First-principles data

Task: estimate the r2SCAN+U+rVV10 result for ScVO<sub>2</sub>Br<sub>2</sub> (space group Pmm2).
Answer: heat of formation -2.47 eV/atom

Task: estimate the r2SCAN+U result for FrLiWO<sub>4</sub> (space group I-4).
Answer: heat of formation -2.35 eV/atom

Q: What does r2SCAN+rVV10 give for Rb<sub>4</sub>Ce<sub>3</sub>YSe<sub>8</sub> (space group R-3m)?
A: The heat of formation is -2.02 eV/atom.

Q: What does r2SCAN+rVV10 give for In<sub>2</sub>SbTe<sub>2</sub> (space group C2/m)?
A: The heat of formation is -0.30 eV/atom.

Task: estimate the r2SCAN meta-GGA result for Nb<sub>3</sub>Al<sub>2</sub>C (space group P4<sub>1</sub>32).
Answer: heat of formation -0.56 eV/atom

Task: estimate the r2SCAN meta-GGA result for Sr2InIO6 (space group C2/m).
Answer: heat of formation -1.84 eV/atom

Task: estimate the r2SCAN meta-GGA result for CsKH2Br4 (space group I422).
Answer: heat of formation -1.25 eV/atom

Task: estimate the r2SCAN+rVV10 result for ZrTiSe4 (space group P2/m).
Answer: heat of formation -1.42 eV/atom

Task: estimate the r2SCAN meta-GGA result for CaScMgPt<sub>2</sub> (space group I-4m2).
Answer: heat of formation -0.98 eV/atom

Experimentally, MgWO4 (P2/c) has a formation enthalpy of -345.2 kcal/mol, or -2.495 eV/atom (298 K).
Task: estimate the optB86b-vdW result for monoclinic magnesium wolframate.
Answer: heat of formation -2.62 eV/atom

Q: What does r2SCAN meta-GGA give for Ag<sub>2</sub>Zn<sub>5</sub>Ga (space group I4mm)?
A: The heat of formation is 0.05 eV/atom.

When OsSe2 (Pa-3) is measured, the formation enthalpy is -136 kJ/mol (powder, 298 K, torsion effusion decomposition pressures).
Q: What does PBE0 give for osmium diselenide (OsSe<sub>2</sub>) (space group Pa-3)?
A: The heat of formation is -0.36 eV/atom.